compound  symmetry  case  theory  V/N [Å³/atom]  experiment
HoCo2Si2  I4/mmm  -  r²SCAN+rVV10  14.1  -
HfNi4S4  I-42m  +1% biaxial strain parallel to (110)  DFT-HSE06  16.5  -
Sr3Sb2O8  R-3m  -2% biaxial strain in the (0001) plane  DFT-r2SCAN  15.4  -
La6Ag2AuC  P2_1/c  -  DFT-r2SCAN  30.1  -
Pd6Cu5Sb  Cmmm  -  DFT-r2SCAN  13.9  -
In3GaN2SbP  Cm  -  DFT-HSE06  20.7  -
Ru2PtCuAl2  C2  -  PET-OMat-S (machine-learned potential)  14.0  -
Hf2TaBi  P4/mmm  -  DFT-r2SCAN  21.4  -
Sc8CSe3S3  R-3m  -  DFT-r2SCAN  19.4  -
Sr2GeSe4  Ama2  -  r²SCAN+rVV10  28.7  volume 28.70 Å³/atom (diffraction)
MgCdHgZnTe4  Pm  -  HSE12  33.1  -
HfMoZrCN2  Cmcm  P = 4 GPa  DFT-PBEsol  11.1  -
UB2O6  C2/c  -  r²SCAN+rVV10  12.4  volume 12.85 Å³/atom (diffraction)
CaSnS2  P21/m  -  r²SCAN+rVV10  23.7  -
Ge7Si9  P1  -  DFT-r2SCAN  21.2  -
CuPdSn6  R-3  -  DFT-r2SCAN  23.9  -
Zr2CrCo3  R-3m  -  DFT-r2SCAN  14.5  -
RaCa2As2  P-3m1  -  DFT-HSE06  34.3  -
Ti3IrN  Imma  -  DFT-r2SCAN  13.6  -
LaMnFeSi2  I-4m2  -  PET-OMat-S (machine-learned potential)  16.8  -
Ag5Al4  P-1  [001] axis strained uniaxially by -0.75%  EAM (force field)  16.8  -
HfCu4Zn  F-43m  -  DFT-r2SCAN  13.4  -
AuZn  P4/nmm  -  HSEsol  15.7  AuZn (Pm-3m): volume 16.23 Å³/atom (diffraction)
CaAg6Ga2  P4/mmm  -  WC  18.6  -